DFT results

At the r2SCAN meta-GGA level, MoCrAl2B2 (Amm2, orthorhombic) shows a G of 153 GPa, a modulus of elasticity of 370 GPa, a Poisson's ratio of 0.21, a ρ of 5.68 g/cc, a bulk modulus of 213 GPa and a universal anisotropy of 0.38. At the r2SCAN meta-GGA level, an A15 V3Ir(100) slab (Pm-3n, cubic) (terminated by a half layer of V over V2Ir) shows a half the trace of the surface stress tensor (tensile positive) of 3.1 N/m. According to r²SCAN shifted to the HSE06 gap, SrEuAl3O7 (Cmm2, orthorhombic) has a RI at 589 nm (along a) of 1.78, an index of refraction for b-polarized light (589 nm) of 1.72 and a n (E ∥ c, λ = 589 nm) of 1.73. At the r2SCAN meta-GGA level, La3Mg2In (P4/mmm, tetragonal) shows an absorptive part of the interband relative permittivity at 0.5 eV of 23, an absorptive part of the interband relative permittivity at 0.75 eV of 29, an absorptive part of the interband relative permittivity at 1 eV of 40, an absorptive part of the interband relative permittivity at 1.25 eV of 36, an absorptive part of the interband relative permittivity at 1.5 eV of 26 and an absorptive part of the interband relative permittivity at 2 eV of 19. According to r²SCAN+U, RbLiUCl6 (P-31c, trigonal) has a DOS-weighted average of E − E_VBM over occupied Cl 3p states of -2.38 eV. At the DFT (PBEsol) level, Cu2MgSiS4 (Pc, monoclinic) shows a calculated minimum vertical band gap of 1.773 eV. When Cu2MgSiS4 (Pmn21) is measured, the band gap is 3.2 eV (powder, UV/Vis/NIR diffuse reflectance). According to r2SCAN meta-GGA, TiTaNiPd (P4mm) has a Ta–Ni nearest-neighbor distance of 2.55 Å and a Ti–Pd nearest-neighbor distance of 2.64 Å. At the r2SCAN meta-GGA level, Sr3Pt5Al6 (Pmmn, orthorhombic) shows a Pt–Al nearest-neighbor distance of 2.47 Å and a Sr–Pt nearest-neighbor distance of 3.13 Å. According to r2SCAN meta-GGA, Sc3Si5 on top of Si (110), with segregated Sb has an interfacial energy γ of 0.74 J/m^2. At the r²SCAN + SOC level, RaMn2Sb2 (I4/mmm, tetragonal) shows a magnetocrystalline anisotropy constant of 0.48 MJ/m³ and a magnetocrystalline anisotropy (MCA) of 0.21 meV per magnetic atom. At the r²SCAN+U shifted to the HSE06 gap level, K4Fe2O5 (P21/c) shows a n (λ = 589 nm, E nearly ⊥ ab) of 1.79, a refractive index at 589 nm in a direction 3° from the a axis of 1.83 and an index of refraction for b-polarized light (589 nm) of 1.84. According to r2SCAN meta-GGA, La3NiPt2 (Pnma) has an average QTAIM atomic volume of La of 23.7 Å³, an average QTAIM atomic volume of Ni of 17.5 Å³ and an average QTAIM atomic volume of Pt of 30.6 Å³. At the DFT (PBEsol) level, C11b Zr2Pd shows a compression modulus of 136 GPa. At the r2SCAN meta-GGA level, Na2Rh2NpS6 (C2/m, monoclinic) shows an energy above the hull (EAH) of 17 meV/atom, an energy of cohesion of 4.41 eV/atom and a ρ of 5.00 g/cc. According to r2SCAN meta-GGA, Sc12Fe6Sn (Im-3, cubic) has an E_f of -0.1 eV/atom. According to TM, TaAl (P-6m2, hexagonal) has an E_f of -0.2 eV/atom. In experiments on TaAl (phase not stated), the formation enthalpy is -19.2 kcal/mol (298 K).